1. ordered Ge2ZnO2Br1.5Cl0.5 (P1), at 8 GPa: rev-vdW-DF2 cell volume per atom 15.9 A^3/atom
2. iron(III) metaphosphate (P-1): r²SCAN+U cell volume per atom 12.2 A^3/atom; vs measured: FeP3O9 (Cc): volume 12.08 Å³/atom (diffraction)
3. MgSi11C11 (P3m1): GGA-PBEsol cell volume per atom 10.5 A^3/atom
4. RbKI2 (R-3m): r²SCAN+rVV10 cell volume per atom 45.8 A^3/atom
5. GeFe2O4 (Fd-3m), -3% biaxial strain in the (111) plane: GGA-PBEsol cell volume per atom 10.1 A^3/atom; vs measured: unstrained GeFe2O4 (Fd-3m): volume 10.63 Å³/atom (diffraction)
6. C7H6O3S (P21/c): r²SCAN+rVV10 cell volume per atom 9.7 A^3/atom
7. CoNi3 (P4/nmm): r²SCAN cell volume per atom 10.6 A^3/atom
8. zincblende zinc oxide, -1.6% biaxial strain in the (110) plane: Tersoff (force field) cell volume per atom 11.7 A^3/atom; vs measured: unstrained ZnO (P63mc): volume 11.90 Å³/atom (293 K, diffraction)
9. SnAs (I4mm): PET-OMat-S (machine-learned potential) cell volume per atom 25.8 A^3/atom
10. V6ReTc (I4/mmm): r²SCAN cell volume per atom 13.4 A^3/atom
11. BaSiN2 (Pnma): r²SCAN cell volume per atom 14.7 A^3/atom; vs measured: BaSiN2 (Cmce): volume 15.09 Å³/atom (150 K, diffraction)
12. Ga2IrO6 (Pnnm): GGA-PBEsol cell volume per atom 10.8 A^3/atom
13. BiIn5Ag2Ni2 (P3m1), +1.5% biaxial strain in the (0001) plane: GGA-PBEsol cell volume per atom 20.8 A^3/atom
14. Ag6CaSr2 (P6/mmm): r²SCAN cell volume per atom 25.5 A^3/atom
15. SrCaAu2P2 (P-3m1): r²SCAN cell volume per atom 22.0 A^3/atom
16. Pb7STe6 (R-3m): r²SCAN cell volume per atom 33.6 A^3/atom
17. americium disulfide (P21/m): GGA-PBEsol (remark: not the ground state) cell volume per atom 19.2 A^3/atom
18. ZnCuSr2 (R3m): r²SCAN+rVV10 cell volume per atom 32.1 A^3/atom
19. Ni2HgBr6 (P-31m): r²SCAN+U+rVV10 cell volume per atom 25.8 A^3/atom
20. silicon (Cmmm): GGA-PBEsol cell volume per atom 14.8 A^3/atom; vs measured: Si (Fd-3m): volume 20.02 Å³/atom (298 K, diffraction)
21. In2LaCsBr6 (R3): WC cell volume per atom 40.6 A^3/atom
22. NiY5Te4 (I4/m): WC cell volume per atom 26.9 A^3/atom
23. PbSnO3 (R3): GGA-PBEsol cell volume per atom 17.6 A^3/atom; vs measured: PbSnO3 (Fd-3m): volume 15.39 Å³/atom (diffraction)
24. In4TlI5 (Immm): PET-MAD-S 1.6 (machine-learned potential) cell volume per atom 42.2 A^3/atom